First-principles data

| Crystal | Symmetry | Case | Functional | Volume [Å³/atom] | observed |
|---|---|---|---|---|---|
| InSiS3 | #148 | - | r2SCAN | 23 | - |
| Zn2SnSiAs4 | #121 | -1.6% biaxial strain in the (001) plane | HISS | 23 | - |
| LaRuBiO6 | P312 | - | HSE06 | 15 | - |
| LiPuF4 | #88 | - | r²SCAN+U | 13 | - |
| potassium lanthanum sulfide (KLaS2) | #166 | - | r²SCAN+rVV10 | 29 | volume 28.79 Å³/atom (300 K, diffraction) |
| Sc6MgMn2 | Immm | - | r2SCAN | 22 | - |
| VTi5ZrN7 | #160 | - | PBEsol | 10 | - |
| HgFe2Cl8 | #12 | - | r²SCAN+U+rVV10 | 27 | - |